Computed values

CdLi2SiTe4 (space group I-42m); DFT (r2SCAN); volume: 30.6 Å³ per atom
Cu4In2Al2S6TeSe (space group P1), at 1 GPa; DFT (r2SCAN); volume: 20.8 Å³ per atom
Sc3Mn8Al intermetallic (space group P1); DFT (r2SCAN); volume: 16.5 Å³ per atom
BaSrO2 (barium strontium oxide) (space group P-6m2), -1% uniaxial strain along [11-20]; DFT (PBEsol); volume: 18.1 Å³ per atom
C18H8N4O2 (space group C2/m), at 0.5 GPa; r2SCAN+D3(BJ); volume: 9.3 Å³ per atom [measured: C18H8N4O2 (C2/m) at ambient pressure: volume = 10.04 Å³/atom (296 K, diffraction)]
Ru6CuRhAl16 (space group C2/m), +3% biaxial strain in the (001) plane; PET-OMAD-S (machine-learned potential); volume: 14.1 Å³ per atom
GaAl3N4 (gallium aluminum nitride) (space group Pmn21); r2SCAN+D3(BJ)-ATM; volume: 10.6 Å³ per atom
ZnSrAs2O7 (space group P21/c); DFT (r2SCAN); volume: 13.8 Å³ per atom
Y5GaSe5 (yttrium gallium selenide) (space group C2/m); r2SCAN+rVV10; volume: 26.3 Å³ per atom
monoclinic benzene (C6H6) (space group P21/c), at 1.5 GPa; r2SCAN+D3(BJ); volume: 8.2 Å³ per atom [measured: C6H6 (P21/c) at ambient pressure: volume = 8.31 Å³/atom (120 K, diffraction)]
Fe4SnSb12 (iron tin antimonide) (space group Im-3); DFT (r2SCAN); volume: 23.2 Å³ per atom
In3GaAl2N6 (space group Cm); DFT (PBEsol); volume: 12.9 Å³ per atom
SrIr2In2 intermetallic (space group Fmmm); DFT (PBEsol); volume: 22.0 Å³ per atom
gamma′-AlNi3; r2SCAN0; volume: 10.9 Å³ per atom
K2Rb2SI2 (space group I4/mmm); r2SCAN+rVV10; volume: 45.6 Å³ per atom
Ti2AlAg (space group P4/mmm); r2SCAN+D3(BJ)-ATM; volume: 16.2 Å³ per atom
CdCN2 (space group R-3m); DFT (r2SCAN); volume: 13.3 Å³ per atom [measured: volume = 13.10 Å³/atom (diffraction)]
Ru0.25Co0.75Si (space group P213), random alloy; DFT (r2SCAN); volume: 11.2 Å³ per atom
CaLaRh2 (space group P4/mmm); OFR2; volume: 21.0 Å³ per atom
L12 InAg3; AM05; volume: 17.7 Å³ per atom [measured: volume = 17.79 Å³/atom (diffraction)]
CaPd5Te2 (calcium palladium telluride) (space group I4/mmm); DFT (PBEsol); volume: 19.6 Å³ per atom
Ru2RhAl4 intermetallic (space group R-3m); hybrid DFT (HSE06); volume: 14.5 Å³ per atom
Ga3AsSb2 (space group P3m1), at 8 GPa; DFT (PBEsol); volume: 23.8 Å³ per atom
CaLaRh2Ga4 intermetallic (space group Amm2); DFT (r2SCAN); volume: 19.6 Å³ per atom
Ru3PtNi2 intermetallic (space group P3m1); DFT (PBEsol); volume: 12.8 Å³ per atom
KAg11V4O16 (potassium silver vanadium oxide) (space group Pbca); LAK; volume: 15.4 Å³ per atom
HfTi2Ni9 intermetallic (space group P63/mmc); DFT (r2SCAN); volume: 11.8 Å³ per atom
VGa (space group Cmmm); DFT (PBEsol) (remark: doubtful: it relaxed to a cell whose proportions differ from the given one's by over 8%); volume: 13.5 Å³ per atom
HgLaSbO (space group P4/nmm); SCAN+rVV10; volume: 22.6 Å³ per atom
antifluorite K2Se; hybrid DFT (HSE06); volume: 38.0 Å³ per atom [measured: volume = 37.69 Å³/atom (diffraction)]
NbVF6 (niobium vanadium fluoride) (space group I4/mmm), -0.5% uniaxial strain along [110]; DFT (PBEsol); volume: 15.7 Å³ per atom
NaTl2AlF6 (sodium thallium aluminum fluoride) (space group Fm-3m); WC; volume: 14.3 Å³ per atom